Calculated properties

r²SCAN predicts that Li4SnS4 (I41) has a calculated smallest direct band-gap energy E_g,dir of 2.91 eV. In experiments on Li4SnS4 (orthorhombic, Pnma), the band gap is 3.54 eV. GW (G0W0 from PBEsol) gives rocksalt SrSe (shear strain of +2.25% between the [001] and [110] directions) a calculated energy gap of 3.4 eV. When unstrained SrSe (NaCl type, Fm-3m) is measured, the band gap is 3.81 eV (single crystal, 2 K, indirect, X conduction band to Γ valence band). r2SCAN+U gives ScVF6 (R-3, no. 148) a bulk elastic modulus of 16 GPa. HSE06@PBE gives the (100) surface of YZnAsO (P4/nmm) (7.9 Å film) a calculated energy gap of 1.6 eV. In experiments on bulk YZnAsO (P4/nmm), the band gap is 1.9 eV (optical).